Calculated properties

Al2Au3Pd4 in C2/m; DFT (r2SCAN); calculated electronic band gap Eg with SOC included: 0.00 eV
BiS2 in C2/m; r2SCAN+rVV10; energy above the ground-state hull: 11 meV/atom; atomisation energy per atom: 3.27 eV atom⁻¹; theoretical density: 6.29 g cm⁻³; formation energy with SOC: -0.268 eV atom⁻¹
C6H13CdNO9 in P2_1; r2SCAN+rVV10; ⟨V_Bader⟩(N): 16.3 Å³; ⟨V_Bader⟩(H): 3.4 Å³; ⟨V_Bader⟩(Cd): 13.7 Å³; ⟨V_Bader⟩(C): 6.2 Å³; ⟨V_Bader⟩(O): 16.3 Å³
MgBe2Te3 in Cc, (010) surface; DFT (r2SCAN); γ_surf: 0.40 J m⁻²
CoFe3 in P2/m; BEEF-vdW; E_f: -0.05 eV atom⁻¹
YSAG (Al3O12Sc2Y3); r2SCAN+rVV10; E_f: -3.76 eV atom⁻¹
cubic perovskite BaO3Ru; DFT (r2SCAN) (remark: metallic, and in good metals electrons carry most of the heat); Pugh's ductility index (B/G): 1.76; longitudinal sound velocity: 6.48 km s⁻¹; shear sound velocity: 3.69 km s⁻¹; Debye-averaged speed of sound: 4.10 km s⁻¹; Debye temperature (ΘD): 520 K; theoretical minimum κL: 1.4 W/(m·K)
C2GeSbTi4 in P-6m2; DFT (r2SCAN); principal EFG component Vzz at the Ge site: -21.4 ×10²¹ V/m²; EFG asymmetry parameter η at the Ge site: 0.00; Ge quadrupolar coupling constant CQ (absolute value): 101 MHz; position of the highest-frequency peak in the germanium NQR spectrum: 16.9 MHz; principal EFG component Vzz at the C site: 0.13 ×10²¹ V/m²; EFG asymmetry parameter η at the C site: 0.00
LaNa2PrS4 in P2/m; r2SCAN+rVV10; E(VB) − E(VB−1): 0.00 eV
wurtzite AlN in P63mc, S on N's site next to S on N's site; hybrid DFT (HSE06); total magnetization for charge state q = +2: 0 Bohr magnetons; total magnetization for charge state q = +1: 1 Bohr magnetons; total magnetization for charge state q = 0: 0 Bohr magnetons; total magnetization for charge state q = -1: 1 Bohr magnetons
Co2Ni8Zn in C2/m; DFT (r2SCAN); partial DOS of Co 3d states at EF per eV and Co atom: 0.86; partial DOS of Ni 3d states at EF per eV and Ni atom: 0.79; partial DOS of Zn 3d states at EF per eV and Zn atom: 0.015
Mo3S4Se4W in P3m1; r2SCAN with spin–orbit coupling (remark: The undoped crystal's own electrons and holes change the coefficient by 10 μV/K or more up to 10¹⁸ per cm³ at 600 K and up to 10¹⁹ at 900 K, and the second set's often at heavier doping and lower temperature too. Those values hang on the gap, and on giving electrons and holes the same relaxation time. r2SCAN usually makes a gap too narrow. HSE06 gives these bands a gap of 0.90 eV); undoped Seebeck coefficient at 600 K in the density-of-states scattering model: -157 μV/K; undoped Seebeck coefficient at 900 K in the density-of-states scattering model: -169 μV/K
La3Sb3Y2 in P6_3/mcm; r2SCAN+rVV10; magnetic moment per atom: 0.00 μB/atom
3R-AlCuO2, -1% axial strain in the [0001] direction; PET-OMat-S (machine-learned potential); directionally averaged lattice thermal conductivity κL at 300 K: 47.50 W/(m·K); lattice thermal conductivity perpendicular to the c axis at 300 K: 41.11 W/(m·K); c-axis lattice thermal conductivity at 300 K: 60.28 W/(m·K); isotopically pure lattice thermal conductivity κ_pure at 300 K, averaged over x, y and z: 48.13 W/(m·K); vs observed: unstrained AlCuO2 (delafossite, R-3m): thermal conductivity = 3.5 W/(m K) (298 K, bulk material), thermal conductivity = 3.5 W/(m K) (298 K)
bcc V, starting from a body-centered cubic lattice; hybrid DFT (HSE06); volume: 13.0 A^3/atom; vs observed: volume = 13.89 Å³/atom (diffraction)
AgC3N2H6S in P-1; r2SCAN+rVV10; average Bader charge of Ag: 0.55 e; average Bader charge of C: 0.30 e; average Bader charge of N: -1.24 e; average Bader charge of H: 0.14 e; average Bader charge of S: 0.16 e
Ba2Ge in Pnma, Ba_i; hybrid DFT (HSE06) (remark: further charges may be stable); transition level ε(+2/+1) measured from the VBM: 0.30 eV; transition level ε(+2/+1) measured down from the CBM: 0.01 eV; transition level ε(+1/0) measured from the VBM: 0.31 eV; transition level ε(+1/0) measured down from the CBM: 0.00 eV
half-Heusler PdSbY in F-43m; DFT (r2SCAN); lattice vibrational free energy at 50 K: 24 meV/atom; lattice vibrational free energy at 100 K: 19 meV/atom; lattice vibrational free energy at 200 K: -4 meV/atom; lattice vibrational free energy at 298 K: -38 meV/atom; lattice vibrational free energy at 600 K: -187 meV/atom; lattice vibrational free energy at 1000 K: -444 meV/atom
BaPtSn in P2_13; PBEsol with spin–orbit coupling; energy of the highest-frequency phonon mode: 25 meV
melt-quenched amorphous As42Te39Se19; r2SCAN+rVV10 (remark: a learned potential made the glass; this method failed its lab check; its conductivities tend to be low); thermal conductivity at 100 K from Allen-Feldman theory: 0.126 W/(m·K); thermal conductivity at 150 K from Allen-Feldman theory: 0.131 W/(m·K); thermal conductivity at 200 K from Allen-Feldman theory: 0.133 W/(m·K); thermal conductivity at 250 K from Allen-Feldman theory: 0.134 W/(m·K); thermal conductivity at 400 K from Allen-Feldman theory: 0.135 W/(m·K); thermal conductivity at 500 K from Allen-Feldman theory: 0.135 W/(m·K)
BiCu3O4 in Pm-3n; r2SCAN+U; DOS at EF with SOC: 0.23 per eV per atom
AsGaInN in P3m1; PET-OMat-S (machine-learned potential) (remark: without LO-TO splitting); maximum zone-center phonon frequency (no LO-TO splitting): 556 cm^-1
InMgSb in R3m, biaxially strained by -1.2% in the (0001) plane; hybrid DFT (HSE06); electronic density of states near the Fermi level (within about 0.2 eV): 0.295 states/eV per atom
CeNiPb in Pnma; DFT (r2SCAN); E_f: -0.45 eV atom⁻¹